Simulation summary

BeCN2 (space group Pnma, orthorhombic), (011) surface / r2SCAN+rVV10 / surface ionization energy 5.7 eV
ZrFe6Ga6 (space group Immm, orthorhombic) / PBEsol+DMFT at 600 K with a fixed double counting / magnetic ions' share of the states at the poorer edge of the gap by DMFT, taken as 0 if there is no gap or a wide band sets it 0.0 % / mean lasting moment of the Fe atoms by DMFT 1.5 μB
Li2PtSi3 (space group P63/mmc, hexagonal) / BEEF-vdW / density 5.54 g/cm³ / states at Fermi level 0.08 per eV per atom
Y4NiCu3Si4 (space group Pmm2, orthorhombic) / r2SCAN, from the optical spectrum / plasma energy of the free electrons 3.85 eV
CoMnTeO6 (space group P42nm, tetragonal) / r2SCAN+U / energy of formation -1.5 eV per atom
MgSnSe2 (space group R-3m) / r2SCAN+rVV10 / energy of formation -0.9 eV per atom
NaNCO (space group R3m), -1.5% biaxial strain in the (0001) plane / mBJ / hole mass (harmonic mean over directions) 3.016 m_e
ScZnSb (space group F-43m) / PET-OMat-S (machine-learned potential) (remark: without LO-TO splitting) / top optical phonon 176 cm⁻¹
rutile FeF2 (space group P42/mnm) / r2SCAN+U / volume 12 Å³ per atom [measured: volume 12.16 Å³/atom (diffraction)]
NdNiGe (space group P4/nmm, tetragonal) / r2SCAN / density 7.67 g/cm³ / energy above competing phases 42 meV/atom / states at Fermi level 0.85 per eV per atom
PtAl (space group R-3m, rhombohedral) / r2SCAN / density of states within about 0.2 eV of the Fermi level 0.248 states/eV per atom / mean Fermi velocity 10.49 10⁵ m/s / Drude plasma energy (mean over directions) 7.257 eV / Drude plasma energy (in the basal plane) 6.198 eV / Drude plasma energy (along c) 9.008 eV / resistivity times mean free path, ρλ (mean over directions) 10.63 10⁻¹⁶ Ω m²
RbLaO2 (space group R-3m, rhombohedral), at p = 5 GPa / PBEsol / change in volume -6.003 %